{"compound": "CeVSbO6", "space_group": "P-31c", "method": "r2SCAN+U", "opposite-spin valence band edge below the VBM [eV]": 2.14, "energy separation between the spin-up and spin-down conduction band minima [eV]": 0.28}
{"compound": "Ba2LaNbO6", "space_group": "C2/m", "system": "-1% uniaxial strain along [010]", "method": "r2SCAN+D3(BJ)", "lowest zone-center optical phonon frequency (negative if imaginary) [cm-1]": 62.50, "mean high-frequency relative permittivity": 4.502, "mean long-wavelength refractive index": 2.122}
{"compound": "YCuOS", "space_group": "No. 129", "system": "electron carriers", "method": "r2SCAN+SOC", "(PF/τ)_max (900 K, abs(S) ≥ 100 μV/K) [×10¹⁰ W/(m K² s)]": 13}
{"compound": "A15 iron", "system": "+2.4% (001) biaxial strain", "method": "r²SCAN", "magnetic moment per atom [Bohr magnetons per atom]": 2.72, "lab value": "unstrained Fe (bcc, Im-3m): saturation moment per atom = 2.2 μB"}
{"compound": "CsErZnSe₃", "space_group": "No. 63", "system": "calculated at 600 K", "method": "r2SCAN+rVV10", "median heat-carrier speed in the most thermally conductive direction [km s⁻¹]": 1.3, "median relaxation time of heat-carrying phonons along the highest-κ direction [ps]": 4.5}
{"compound": "C₈H₈Ag₂N₆O₁₁Zn", "space_group": "No. 2", "method": "r2SCAN+rVV10", "K0 [GPa]": 38}
{"compound": "MgZrMn₄", "space_group": "No. 216", "method": "PBEsol+SOC", "computed band gap [eV]": 0.00}
{"compound": "AgS₂", "space_group": "No. 12", "system": "calculated at 600 K", "method": "r2SCAN+rVV10", "median vg (heat carriers, lowest-κ direction) [km s⁻¹]": 1.2, "median phonon scattering time for heat-carrying modes in the direction of poorest heat conduction [ps]": 9.5}
{"compound": "Sc₃Rh₂IrSn₃", "space_group": "No. 189", "method": "r²SCAN", "N(EF) with SOC [per eV per atom]": 0.60}
{"compound": "In₃GaP₄", "space_group": "No. 215", "system": "neutral In monovacancy (V(In)), In-rich limit", "method": "r²SCAN", "remark": "ends as P on In's site beside a vacancy of P", "energy of formation with atoms fixed at their unrelaxed positions [eV]": 4.75, "variation of the total magnetic moment [μ_B]": 1}
{"compound": "RaRuF6", "space_group": "R-3m", "method": "HSE06", "computed smallest direct gap [eV]": 2.49}
{"compound": "MnNiRhIn", "space_group": "No. 216", "method": "r²SCAN", "imaginary part of the interband dielectric function at 3 eV": 8.8, "imaginary part of the interband dielectric function at 5 eV": 7.2}
{"compound": "DyFeGe₂O₇", "space_group": "No. 12", "method": "r2SCAN+U", "nearest-neighbour Ge–O distance [Å]": 1.72, "nearest-neighbour Fe–O distance [Å]": 1.97, "nearest-neighbour Dy–O distance [Å]": 2.22}
{"compound": "C₁₆H₁₇BrClNO₂", "space_group": "No. 2", "method": "r2SCAN+rVV10 shifted to the HSE06 gap", "refractive index at 589 nm in a direction 45° from the a axis": 1.65, "refractive index n for 589 nm light polarised at 35° to the c axis": 1.71, "refractive index at 589 nm in a direction 20° from the b axis": 1.85}
{"compound": "VPO5", "space_group": "P42/mbc", "system": "+1% uniaxial strain along [001]", "method": "WC", "cell volume per atom [Å³ per atom]": 12.4, "lab value": "unstrained VPO5 (Pnma): volume = 11.87 Å³/atom (diffraction)"}
{"compound": "C₅H₅ON₃", "space_group": "No. 2", "method": "r2SCAN+rVV10 shifted to the HSE06 gap", "direct absorption edge (α = 1 μm⁻¹) [eV]": 4.14, "computed absorption edge offset above Eg [eV]": 0.43, "direct absorption edge (α = 10 μm⁻¹) [eV]": 4.90, "α_dir(589 nm) [per μm]": 0.00, "ideal solar cell efficiency for a 0.5 μm thick absorber with direct absorption only [%]": 0.1}